DFT results

- BN (F-43m): DFT-PBEsol mean coefficient of linear thermal expansion at T = 300 K 1.628 ×10⁻⁶ K⁻¹, Gruneisen gamma at 300 K 0.826, molar heat capacity at constant pressure and 300 K 16.228 J/(mol K), third-law entropy at 298.15 K 6.626 J/(mol K) [experimental value: linear thermal expansion coefficient 1.15 10⁻⁶/K (cubic, 298 K), heat capacity 16 J/(mol K) (at 300 K); BN (phase not stated): standard entropy 3.67 cal/(mol K) (298 K)]
- beta-brass (CuZn): DFT-PBEsol mean coefficient of linear thermal expansion at T = 300 K 18.19 ×10⁻⁶ K⁻¹, Gruneisen gamma at 300 K 2.370, molar heat capacity at constant pressure and 300 K 49.68 J/(mol K), third-law entropy at 298.15 K 72.58 J/(mol K) [experimental value: heat capacity 49.2 J/(mol K) (298 K)]
- rock-salt rubidium chloride (RbCl) (Fm-3m, #225): DFT-PBEsol mean coefficient of linear thermal expansion at T = 300 K 37.60 ×10⁻⁶ K⁻¹, Gruneisen gamma at 300 K 1.622, molar heat capacity at constant pressure and 300 K 51.68 J/(mol K), third-law entropy at 298.15 K 95.18 J/(mol K) [experimental value: linear thermal expansion coefficient 36 10⁻⁶/K (NaCl type), Grüneisen parameter 1.57 (NaCl structure, 298 K, thermodynamic), heat capacity 12.3 cal/(mol K) (298 K), standard entropy 22.9 cal/(mol K) (298 K)]
- VW₂N₃ (P-62c, #190): DFT-PBEsol mean coefficient of linear thermal expansion at T = 300 K 5.189 ×10⁻⁶ K⁻¹, Gruneisen gamma at 300 K 1.838, molar heat capacity at constant pressure and 300 K 115.86 J/(mol K), third-law entropy at 298.15 K 102.96 J/(mol K)
- 1T-platinum ditelluride (PtTe2): DFT-PBEsol mean coefficient of linear thermal expansion at T = 300 K 10.03 ×10⁻⁶ K⁻¹, Gruneisen gamma at 300 K 1.037, molar heat capacity at constant pressure and 300 K 74.04 J/(mol K), third-law entropy at 298.15 K 121.80 J/(mol K) [experimental value: linear thermal expansion coefficient 5.8 10⁻⁶/K (Cd(OH)2 type, powder, along a, 293 to 1143 K, high-temperature X-ray diffraction), heat capacity 75.51 J/(mol K) (301 K), standard entropy 120.9 J/(mol K) (single crystal, 298 K)]
- delafossite silver aluminum oxide (AgAlO2) (R-3m, #166): DFT-r2SCAN mean coefficient of linear thermal expansion at T = 300 K 6.257 ×10⁻⁶ K⁻¹, Gruneisen gamma at 300 K 1.183, molar heat capacity at constant pressure and 300 K 73.32 J/(mol K), third-law entropy at 298.15 K 71.44 J/(mol K)
- gallium(III) nitride (GaN) (P4₂/mnm, #136): DFT-r2SCAN mean coefficient of linear thermal expansion at T = 300 K 3.437 ×10⁻⁶ K⁻¹, Gruneisen gamma at 300 K 0.764, molar heat capacity at constant pressure and 300 K 35.40 J/(mol K), third-law entropy at 298.15 K 32.76 J/(mol K) [experimental value: GaN (P63mc): linear thermal expansion coefficient 5.6 10⁻⁶/K (single crystal, substrate), heat capacity 35.2 J/(mol K), standard entropy 36.4 J/(mol K) (at 298 K, by low-temperature heat-capacity calorimetry)]
- YScV2O8 (I-4m2): DFT-r2SCAN mean coefficient of linear thermal expansion at T = 300 K 4.973 ×10⁻⁶ K⁻¹, CTE perpendicular to c at 300 K 2.011 ×10⁻⁶ K⁻¹, linear thermal expansion coefficient parallel to the c axis at 300 K 10.90 ×10⁻⁶ K⁻¹, Gruneisen gamma at 300 K 0.912, molar heat capacity at constant pressure and 300 K 221.2 J/(mol K), third-law entropy at 298.15 K 223.4 J/(mol K)